DFT results

intermetallic Sc2MgCo2 (P4/mbm) by r²SCAN => elastic shear modulus 32 GPa, modulus of elasticity 85 GPa
C5H11Cl2O3V (P-1) by r2SCAN+rVV10 => elastic shear modulus 7.6 GPa, modulus of elasticity 19.3 GPa, Poisson coefficient 0.27, crystal density 1.86 g/cm³, bulk modulus (K) 13.6 GPa, A^U 0.79
intermetallic NaZnBi (F-43m) by r2SCAN+rVV10 => elastic shear modulus 25 GPa, modulus of elasticity 62 GPa
LuCu2O4 (C2/c) by r²SCAN => elastic shear modulus 75.7 GPa, modulus of elasticity 200 GPa, Poisson coefficient 0.32, crystal density 8.27 g/cm³, bulk modulus (K) 180 GPa, A^U 0.79
BaThZr2ON4 (P4/mmm) by r²SCAN => elastic shear modulus 82 GPa, modulus of elasticity 211 GPa
ErCrCoSi2 (P4/mmm) by r²SCAN => elastic shear modulus 89 GPa, modulus of elasticity 217 GPa
intermetallic BaMg3Cu (Pm-3m) by r²SCAN => elastic shear modulus 23.6 GPa, modulus of elasticity 57.3 GPa, Poisson coefficient 0.21, crystal density 3.37 g/cm³, bulk modulus (K) 33.1 GPa, A^U 1.3
intermetallic ScZrPdZn (P4mm) by r²SCAN => elastic shear modulus 38.9 GPa, modulus of elasticity 104 GPa, Poisson coefficient 0.34, crystal density 7.00 g/cm³, bulk modulus (K) 111 GPa, A^U 0.52
intermetallic Y3Pt4Al7 (C2/m) by r²SCAN => elastic shear modulus 51.7 GPa, modulus of elasticity 136 GPa, Poisson coefficient 0.32, crystal density 8.04 g/cm³, bulk modulus (K) 122 GPa, A^U 0.39
Cs2AgH3 (C2/c) by r²SCAN => elastic shear modulus 5.0 GPa, modulus of elasticity 12.9 GPa, Poisson coefficient 0.31, crystal density 4.00 g/cm³, bulk modulus (K) 11.0 GPa, A^U 0.77
iron nitride FeN (F-43m) by r²SCAN => elastic shear modulus 60.9 GPa, modulus of elasticity 163 GPa, Poisson coefficient 0.34, crystal density 5.30 g/cm³, bulk modulus (K) 168 GPa, A^U 0.47; vs measured: FeN (P63/mmc): bulk modulus = 185 GPa (single crystal, single-crystal synchrotron XRD in a diamond anvil cell)
ScAlF6 (R-3) by r²SCAN => elastic shear modulus 38.6 GPa, modulus of elasticity 71.7 GPa, Poisson coefficient -0.07, crystal density 2.96 g/cm³, bulk modulus (K) 15.4 GPa, A^U 3.5
ordered W0.8Mo0.2 (I4/mmm) by r²SCAN => elastic shear modulus 154 GPa, modulus of elasticity 398 GPa
Sr2YMg9 (R-3m) by r²SCAN => elastic shear modulus 18.2 GPa, modulus of elasticity 46.2 GPa, Poisson coefficient 0.27, crystal density 2.39 g/cm³, bulk modulus (K) 33.6 GPa, A^U 0.21
lanthanum tungsten carbide La3WC3 (Cmcm) by r²SCAN => elastic shear modulus 44.0 GPa, modulus of elasticity 114 GPa, Poisson coefficient 0.30, crystal density 7.48 g/cm³, bulk modulus (K) 93.8 GPa, A^U 0.25
Mg4MnTe4S (I-4) by r2SCAN+rVV10 => elastic shear modulus 14.1 GPa, modulus of elasticity 38.1 GPa, Poisson coefficient 0.35, crystal density 3.79 g/cm³, bulk modulus (K) 43.2 GPa, A^U 1.0